Computed values

With r2SCAN meta-GGA, we obtain for WIr2Ti (space group P4/mmm) a wavenumber of the lowest-lying optical phonon at the Brillouin zone centre (negative if imaginary) of 88.64 cm⁻¹.
With DFT (PBEsol), we obtain for antifluorite Li2S (space group Fm-3m) (-1.2% isotropic strain within the (111) plane) a directional harmonic mean hole mass ⟨1/mh*⟩⁻¹ of 0.698 m_0, a VRH shear modulus G of 34.58 GPa, a VRH Young's modulus of 82.66 GPa, an energy relative to the unstrained structure of 1.367 meV per atom and a mean in-plane normal stress in the tension-positive convention of -1.243 GPa.
With DFT (PBEsol), we obtain for Rb2Au2Ti2PN3 (space group Fmm2) a directional harmonic mean hole mass ⟨1/mh*⟩⁻¹ of 0.540 m_0.
With r2SCAN+rVV10, we obtain for RbCuTiTe3 (space group P21/m) a mass density of 5.46 g/cm^3 and a cohesive energy of 3.71 eV atom⁻¹.
With r2SCAN+rVV10, we obtain for PbHgI4 (space group Cm) a magnetic moment per atom of 0.00 Bohr magnetons per atom.
With Boltzmann equation in r2SCAN, we obtain for Li2WO4-II a proportion of κL due to wave-like phonon tunnelling at 300 K (Boltzmann equation, r2SCAN) of 21 % and a mean relative phonon linewidth at 300 K (BTE, r2SCAN) of 3.0 %.
Calculations on DyCoB2 (space group Pnma) with DFT (PBE) yield a bulk modulus of 165 GPa.
Calculations on L12 MgAg3 (-2.4% isotropic strain within the (001) plane) with EAM (force field) yield an energy relative to the unstrained structure of 4.095 meV per atom and a mean in-plane normal stress in the tension-positive convention of -1.713 GPa.
With r2SCAN meta-GGA, we obtain for Cs3Bi (space group Fm-3m) an ion-clamped dielectric constant (r²SCAN) of 7.14.
Calculations on HgInGaSe2 (space group Pmn21) with r2SCAN+rVV10 yield a formation enthalpy of -0.47 eV atom⁻¹.
Calculations on ZnSe (+0.75% isotropic strain within the (001) plane) with r2SCAN+D3(BJ) yield an average volume per atom of 22.5 Å^3/atom. In experiments on unstrained ZnSe (F-43m), the volume is 22.55 Å³/atom (diffraction).
Calculations on ZrPb3 (space group Pm-3m) with DFT (PBE) yield a magnetic moment per atom of 0.00 Bohr magnetons per atom.
Calculations on Cu2TiCl6 (space group R-3) with HSE06 hybrid DFT yield a theoretical smallest direct gap of 2.10 eV, a mass density of 2.71 g/cm^3 and a signed distance to the hull of all other phases (positive above) of 45 meV per atom.
Calculations on ZnSiN2 (space group P3m1) with mBJ yield a CBM effective mass of 0.30 m_0.
With DFT (PBE), we obtain for In2BP3 (space group I-4m2) (remark: doubtful: the gap is so narrow that the bands may be inverted) a CBM effective mass of 0.13 m_0.
With r2SCAN+rVV10, we obtain for GdBiI5Br (space group P-1) a theoretical smallest direct gap of 2.59 eV.
With r2SCAN meta-GGA, we obtain for KLi2Sb (space group Pmmn) an electron DOS mass of 0.328 m_0, a lightest principal electron mass of 0.227 m_0, a heaviest principal electron mass of 0.442 m_0, an interband spacing to the next-higher band at the electron band edge of 0.56 eV, a DOS effective mass md* for holes of 0.951 m_0 and a hole effective mass in the lightest direction of 0.195 m_0.
Calculations on Ga substituting for Ni in NiAs-type NiTe (space group P63/mmc) (under +0.5% of biaxial strain in the (0001) plane, 1 in 16) with DFT (PBEsol) yield an a of 3.993 Å, a c-axis lattice parameter of 5.210 Å, an average bond length at the dopant site (8 nearest neighbors) of 2.712 Å and a change in average atomic volume of 0.955 %.
Calculations on α-CuGaO2 (at a pressure of 5 GPa) with PET-OMAD-S (machine-learned potential) yield a VRH shear modulus G of 55.79 GPa, a VRH Young's modulus of 152.1 GPa, an elastic constant C11 of 264.1 GPa, an elastic constant C12 of 101.6 GPa, an elastic constant C13 of 120.2 GPa and an elastic constant C33 of 540.8 GPa.
With DFT (PBE), we obtain for PrCoGe (space group I41md) a shear modulus μ of 33.9 GPa and an elastic modulus of 91 GPa.
With r2SCAN, from the elastic constants, we obtain for CsNaZrF6 (space group F-43m) a polycrystalline P-wave velocity VP of 3.72 km s⁻¹, a polycrystalline transverse sound velocity of 2.01 km s⁻¹ and a θD from the elastic constants Cij of 251 K.
Calculations on Pt2Ge6Ir2S7 (space group Cmc21) with r2SCAN meta-GGA yield a m_pol* (large hole polaron) of 0.698 m_0, a Fröhlich polaron coupling constant αh of valence-band holes of 0.38, an Eb of the large hole polaron of 12.4 meV, a mode-averaged longitudinal polar-optical phonon energy of 32 meV, a high-frequency dielectric constant ε∞ used in the polaron model of 12.75 and a static dielectric constant ε0 in the Fröhlich polaron model of 17.6.
Calculations on LiZn2InO4 (space group Pc) with r2SCAN, averaged at 300 K yield an average hole effective mass of 2.50 m_0.
With r2SCAN+rVV10, we obtain for SrHgSiSe4 (space group Ama2) a mass density of 5.51 g/cm^3, a signed distance to the hull of all other phases (positive above) of -10 meV per atom and a cohesive energy of 3.62 eV atom⁻¹.
With the Bethe-Salpeter equation (on r2SCAN's bands), we obtain for MgWO4 (space group P2/c) (gap: G0W0) a BSE-calculated electron–hole binding energy of the lowest-lying spin-singlet exciton of 1.374 eV, an energy of the first bright exciton relative to the lowest singlet exciton of 0.000 meV, an energy spacing from the lowest singlet exciton (S1) to the first nondark one of 0.000 meV, a total oscillator strength f_tot of the first bright exciton of 0.84 per nm³, a f_osc (first bright exciton, optimal polarization) of 2.5 per nm³ and an exciton singlet–triplet splitting of 354.6 meV.
Calculations on MgNiFe2Te4 (space group I-42m) with r2SCAN meta-GGA yield a site magnetic moment (max.) of 3.35 Bohr magnetons, a magnetisation μ0M of 0.00 T, an absolute spin polarisation at the Fermi level of 0.0 % and an energy advantage of parallel spin alignment over the best alternative arrangement of -76.8 meV per magnetic atom.
With DFT (PBEsol), we obtain for rock-salt BaO (space group Fm-3m) an average volume per atom of 20.7 Å^3/atom.
With r2SCAN meta-GGA, we obtain for SiNH (space group Iba2) a mass density of 1.85 g/cm^3, a signed distance to the hull of all other phases (positive above) of 10 meV per atom and a cohesive energy of 4.67 eV atom⁻¹.
With r2SCAN meta-GGA, we obtain for KNbTeO6 (space group Pnma) an average volume per atom of 15.1 Å^3/atom.
With phonons alone in PBEsol, at 300 K, we obtain for LaYCd2In2 (space group P3m1) a 300 K mean free path of conduction electrons of 23.2 nm.
With r2SCAN+rVV10, we obtain for Na2Sr2NF3 (space group R-3m) a mass density of 3.91 g/cm^3, a signed distance to the hull of all other phases (positive above) of 56 meV per atom and a cohesive energy of 4.20 eV atom⁻¹.
With r2SCAN, for the best-conducting or the mean polarisation, we obtain for SrPd2As2 (space group I4/mmm) a lowest plasmon energy for the most conductive or the average polarisation of 3.53 eV.